Computed values

* Fe₂Pt (space group P6₃/mmc, hexagonal): r2SCAN meta-GGA magnitude of the spin contribution to the platinum magnetic moment in the presence of SOC 0.37 μ_B, net spin magnetisation including spin-orbit coupling 5.93 μB per formula unit
* chalcopyrite ZnSnP₂: SCAN K0 74 GPa [experiment: bulk modulus 69.4 GPa (chalcopyrite, 298 K)]
* Ac3Al5SnO14 (space group P321): r2SCAN meta-GGA Ac-site Vzz 22.3 ×10²¹ V/m², asymmetry parameter of the electric field gradient at Ac 0.04, Sn-site Vzz -3.60 ×10²¹ V/m², asymmetry parameter of the electric field gradient at Sn 0.00
* ZrIn (space group P4/mmm, tetragonal): r2SCAN meta-GGA intensity reflection coefficient at 450 nm 45 %, intensity reflection coefficient at 550 nm 44 %, intensity reflection coefficient at 633 nm 48 %, intensity reflection coefficient at 650 nm 48 %
* La₈PtAs₃Te₄ (space group R-3m, rhombohedral), Te-site Br (Br(Te)) (site 1 of 2), site fraction 1/8: HSE06 hybrid DFT electronic density of states near the Fermi level (within about 0.4 eV) 0.521 states/eV per atom
* Ag₆Se₂F (space group C2/m, monoclinic): r2SCAN meta-GGA number of electrons in occupied 4d states per Ag atom 9.9, occupied Ag 4d band centre relative to EF -4.36 eV, number of electrons in occupied 4p states per Se atom 4.8, occupied Se 4p band centre relative to EF -3.54 eV, number of electrons in occupied 2p states per F atom 5.7, occupied F 2p band centre relative to EF -4.77 eV
* film of MoO₂(100) [P4₂/mnm] on Ba₂ZrO₄(110) [I4/mmm]: r2SCAN+rVV10 with HSE06 band edges (remark: this method failed a lab check: a barrier's change between two metals on one substrate) n-type barrier height 1.96 eV, p-type barrier height 2.65 eV
* Mo₀.₃₆₁W₀.₆₃₉Se₂ (space group P6₃/mmc, hexagonal), random-alloy phase: r2SCAN+rVV10 mixing enthalpy ΔH_mix -1.1 meV/atom, Ω (regular solution model) -0.014 eV per shared site, theoretical density 8.31 g/cc, relative excess volume V^E/V_Vegard 0.0 %
* BaCrSbO₆ (space group P312, trigonal): r2SCAN+U Ba-site Vzz -4.53 ×10²¹ V/m², asymmetry parameter of the electric field gradient at Ba 0.01, Ba quadrupolar coupling constant CQ (absolute value) 25.8 MHz, frequency of the uppermost Ba NQR line 12.9 MHz, Cr-site Vzz -12.3 ×10²¹ V/m², asymmetry parameter of the electric field gradient at Cr 0.02
* Sr₄AgGa₃ (space group Pmm2, orthorhombic): r2SCAN meta-GGA 400–700 nm absorption cross section per volume of a sphere in water in the small-particle limit 29 μm²/μm³, 700–1350 nm absorption cross section per volume of a sphere in water in the small-particle limit 8.8 μm²/μm³
* Sr2ZnN2 (space group I4/mmm), Mn on Zn's site, in the growth that favours it most: r2SCAN with HSE06 band edges energy of formation for net charge -1 with the electron chemical potential at the VBM 2.17 eV
* Li₂Sn₂BrCl₅ (space group P1, triclinic): DFT (PBEsol) minimum optical phonon frequency ω_min at the Γ point (imaginary modes negative) 49.54 1/cm, ⟨ε∞⟩ 4.228, mean long-wavelength refractive index 2.056
* NiAs-type SnCu (space group P63/mmc): HSE06 hybrid DFT (remark: doubtful: it includes the strain energy of another functional's geometry) ΔHf -0.01 eV per atom
* AlB2-type LuB₂: r2SCAN meta-GGA volume per atom 11.1 Å^3/atom [experiment: volume 11.26 Å³/atom (diffraction)]
* BaZnCrF7 (space group P21/c): r2SCAN+U E_hull 1 meV/atom, theoretical density 4.93 g/cc
* BaY5Zn6 (space group Cmmm): r2SCAN meta-GGA 400–700 nm absorption cross section per volume of a sphere in water in the small-particle limit 17 μm²/μm³, 700–1350 nm absorption cross section per volume of a sphere in water in the small-particle limit 6.8 μm²/μm³
* ZnGa₂GeN₄ (space group I-42m, tetragonal), Ga on the Ge site (Ga(Ge)): DD-RSH-CAM (remark: further charges may be stable) (+1/0) level relative to the valence band maximum 0.35 eV, (+1/0) level's depth below the conduction band minimum 3.08 eV, (0/-1) level relative to the valence band maximum 0.70 eV, (0/-1) level's depth below the conduction band minimum 2.74 eV
* Sr₂CuI₆ (space group C2/m, monoclinic): r2SCAN+rVV10 ΔHf -1.57 eV per atom
* Zr2Ir2Ge (space group C2/c), 193Ir Mössbauer spectrum: r2SCAN meta-GGA Ir IS vs. Ir metal 1.05 mm/s
* Y₂W₃O₁₂(010) slab (space group C2/c, monoclinic): r2SCAN meta-GGA surface ionization energy 8.09 eV
* LaCuIn5 (space group P4/mmm): r2SCAN meta-GGA average atomic basin volume of lanthanum from Bader analysis 23.1 Å^3, average atomic basin volume of copper from Bader analysis 16.8 Å^3, average atomic basin volume of indium from Bader analysis 26.3 Å^3
* KAc(SeO₃)₂ (space group R-3, rhombohedral): r2SCAN meta-GGA me* 1.90 m_0
* Pd₈Au₂Te (space group C2/m, monoclinic): RPBE RPBE adsorption energy of H -0.42 eV, RPBE adsorption energy of S -1.195 eV, RPBE adsorption energy of H relative to that of S 0.78 eV
* Pt2Si on GaP(110): r2SCAN with HSE06 band edges (remark: this method failed a lab check: a barrier's change between two contacts on one III–V crystal; this method failed a lab check: a barrier's change between two nitrides or other such compounds on Si or Ge) n-type barrier height 1.33 eV, p-type barrier height 0.90 eV
* orthorhombic BaGe₂, electron trapped by its own lattice distortion: r2SCAN meta-GGA (remark: no self-trapped carrier was found) polaron stabilization energy 0.00 eV
* amorphous aluminum lutetium silicon oxide (Lu/(Al+Lu+Si) = 0.12, Si/(Al+Lu+Si) = 0.05): r2SCAN+rVV10 (remark: a learned potential made the glass) mass per unit volume 4.00 g/cc
* monolayer ZrNBr stacked on monolayer HfSeS: HSE06 with r2SCAN's spin-orbit shift computed band gap Eg of HfSeS 1.41 eV, computed band gap Eg of ZrNBr 2.58 eV
* Mg₂CdZnS₄ (space group I-42m, tetragonal), electrons as charge carriers: HSE06+SOC thermopower at 600 K for a doping level of 1e+18 cm⁻³ -398 μV/K, thermopower at 600 K for a doping level of 1e+19 cm⁻³ -208 μV/K, thermopower at 600 K for a doping level of 1e+20 cm⁻³ -68 μV/K
* AcAlRuO₆ (space group P-31c, trigonal): HSE06 hybrid DFT computed minimum direct band gap 1.53 eV
* B20 NiSi (space group P2₁3, cubic): r2SCAN meta-GGA phonon energy at which the cumulative resistivity at 77 K reaches 50% of its total 16 meV
* CuAuWTe₄ (space group Ama2, orthorhombic): perturbation theory (r2SCAN) electronic contribution to the dielectric constant as entered in AMSET 9.8
* film of HfS₂(0001) [P-3m1] on Na₄OI₂(001) [I4/mmm]: r2SCAN+rVV10 work of interfacial separation 0.202 J/m2, shortest film–substrate distance 3.66 Å, interface dipole barrier 0.606 eV